[r2SCAN meta-GGA] CaC2 (R-3m): V/N = 16.9 Å³ per atom [experiment: CaC2 (P-1): volume 16.32 Å³/atom (diffraction)]
[r2SCAN meta-GGA] pyrite-type palladium dinitride, palladium-site lithium, 1 of 16 replaced: calculated energy gap between occupied and unoccupied states = 0.000 eV
[r2SCAN meta-GGA] Fe2Pd8In (C2/m, #12): B_0 = 169 GPa
[r2SCAN meta-GGA] Ca3Au4Sn4 (Immm): DOS(E_F) (with SOC) = 0.36 per eV per atom
[BEEF-vdW] D03 Fe3Ga (Fm-3m) (remark: from a calculation that gave no moduli): C11 = 102 GPa, C12 = 150 GPa, C13 = 150 GPa, C33 = 102 GPa, C44 = 111 GPa, C66 = 111 GPa
[r2SCAN+rVV10] Cs4PtP2S8 (P-1, #2): C11 = 31.6 GPa, C12 = 8.6 GPa, C13 = 7.9 GPa, C22 = 29.3 GPa, C23 = 10.6 GPa, C33 = 36.3 GPa
[r2SCAN meta-GGA] KCe2CuS4 (Cmcm): ΔE_f = -1.91 eV/atom
[Boltzmann equation in PET-MAD, on a structure that the potential relaxed and DFT didn't] LiCu3Ge2O6 (R-3c), temperature: 300: LTC in the most thermally resistive direction at 300 K from the phonon Boltzmann equation with MLIP force constants = 13.46 W/(m·K), orientation-averaged phonon thermal conductivity at 300 K excluding phonon-isotope scattering (BTE with MLIP force constants) = 15.68 W/(m·K), avg. phonon linewidth/frequency (300 K, BTE, ML potential) = 1.93 %
[r2SCAN with HSE06 band edges] interface between crystalline Ru and a-Al2O3, interfacial oxygen 4.5 nm⁻² (remark: a learned potential made the glass; doubtful): hole barrier height = 3.091 eV
[r2SCAN meta-GGA] Ta2VSb (Ama2, #40): imaginary part of the dielectric constant due to interband transitions at 3 eV = 19, imaginary part of the dielectric constant due to interband transitions at 5 eV = 12
[r2SCAN meta-GGA] Gd3TiO (P-4m2): magnetic moment = 0.32 Bohr magnetons per atom
[r2SCAN meta-GGA] VPdSi (Pnma, #62): bulk resistivity times mean free path along the axis where the product is largest = 194 ×10⁻¹⁶ Ω m²
[r2SCAN with HSE06 band edges] Ca2PdO4 (Pbam, #55), oxygen interstitial (remark: further charges may be stable): number of unpaired electrons per defect of charge 0 = 0.00, number of unpaired electrons per defect of charge -1 = 1
[r2SCAN with spin–orbit coupling] alpha-BaZn2As2 (Pnma, #62), electron carriers (remark: The undoped crystal's own electrons and holes change the coefficient by 10 μV/K or more up to 10¹⁸ per cm³ at 600 K and up to 10¹⁹ at 900 K, and the second set's often at heavier doping and lower temperature too. Those values hang on the gap, and on giving electrons and holes the same relaxation time. r2SCAN usually makes a gap too narrow. HSE06 gives these bands a gap of 0.72 eV): thermopower at 600 K for a doping level of 1e+18 cm⁻³ = -447 μV K⁻¹, thermopower at 600 K for a doping level of 1e+19 cm⁻³ = -296 μV K⁻¹, thermopower at 600 K for a doping level of 1e+20 cm⁻³ = -128 μV K⁻¹
[r2SCAN meta-GGA] Ru2Pt3 (R-3m, #166): B_0 = 289 GPa
[HSE06 hybrid DFT] Ti3Si2Ge4 (C2, #5): electronic DOS in a window of about ±0.4 eV centered on the Fermi energy = 0.329 states/eV per atom, mixing enthalpy with respect to P6222 TiSi2 and P6222 TiGe2 = 18.51 meV atom⁻¹
[r2SCAN with HSE06 band edges] Pb3ZrTi2O9 (Cm), Tl on Pb's site, site 2a at 0.33 0 0.33, in the growth that favours it most (remark: further charges may be stable): energy of defect formation with the Fermi level at the gap centre = -0.04 eV
[r2SCAN+U] Cu2NiF6 (C2/c, #15): splitting between the top valence band and the next same-spin band = 0.02 eV
[r2SCAN meta-GGA] BaAgGa2Sn (Imm2, #44): bulk resistivity times mean free path along the axis where the product is largest = 28.9 ×10⁻¹⁶ Ω m²
[r2SCAN meta-GGA] Pd5CuAs (P4/mmm, #123): V/N = 15.2 Å³ per atom
[r2SCAN meta-GGA] Hf3Sb (Pm-3n, #223): ΔE_f = -0.29 eV/atom
[r2SCAN meta-GGA] Ba3YPtRuO9 (C2/m, #12): 4d-projected electron count per Ru site in the occupied bands = 5.6, DOS-weighted average of E − E_VBM over occupied Ru 4d states = -4.56 eV, 2p-projected electron count per O site in the occupied bands = 5.0, DOS-weighted average of E − E_VBM over occupied O 2p states = -3.01 eV
[r2SCAN+rVV10] amorphous Si42N53O5 (ρ = 2.909 g/cm³) (remark: a learned potential made the glass): pressure in the simulation cell = -6.8 GPa
[r2SCAN+rVV10 with HSE06 band edges] rhombohedral BaTiO3(11-20) on top of tetragonal PbTiO3(100): valence-band offset (BaTiO3 minus PbTiO3) = -0.82 eV, conduction-band offset (BaTiO3 minus PbTiO3) = -0.01 eV
[r2SCAN meta-GGA] NiCu6Zn5 (Immm): V/N = 12.2 Å³ per atom
[r2SCAN+rVV10] Y6P2Te3S (C2/m, #12): wavelength of the reflectance dip = 420 nm, reflectivity at the dip = 24 %
[r2SCAN meta-GGA] Rb2Ba2UO6 (C2/m): energy above the ground-state hull = 28 meV atom⁻¹, cohesive energy E_c = 5.37 eV/atom, density ρ = 5.28 g/cm³, formation enthalpy with spin-orbit coupling = -2.837 eV/atom
[r2SCAN meta-GGA] Zr3Ga (I4/mmm): CIELAB lightness L* = 79, redness (a*) = 0.00, b* (CIELAB color) = -1, CIE 1976 a,b chroma = 1
[r2SCAN shifted to the HSE06 gap] LaBO3 (lanthanum orthoborate) (P-1, #2): static refractive index n(0) = 1.79, electronic contribution to the dielectric constant = 3.20, real part of the complex refractive index at 589 nm = 1.81, double refraction at long wavelengths = 0.097, Δn at 589 nm = 0.101, Abbe coefficient = 58 [experiment: LaBO3 (Pnma): refractive index 1.856 (at 589 nm, middle principal value)]
[r2SCAN meta-GGA] Ca2Au2ZnIn3 (Cm, #8): C46 = -0.7 GPa
[r2SCAN meta-GGA] Zn2SiSe4 (I-42m, #121): conduction-band Fröhlich electron–phonon coupling constant = 0.546, stabilisation energy of the electron polaron = 16 meV, polaronic electron mass = 0.24 m0, Frohlich coupling strength for holes = 0.966, hole polaron binding energy = 28 meV, effective mass of the hole polaron = 0.78 m0
[PET-OMat-S (machine-learned potential)] RbLiSnCl6 (P312): C44 = 5.99 GPa, ν_H = 0.297, longitudinal wave velocity of the polycrystalline aggregate = 2.919 km/s, transverse sound velocity v_t of the polycrystalline aggregate = 1.569 km/s, Debye temperature (elastic) = 165.6 K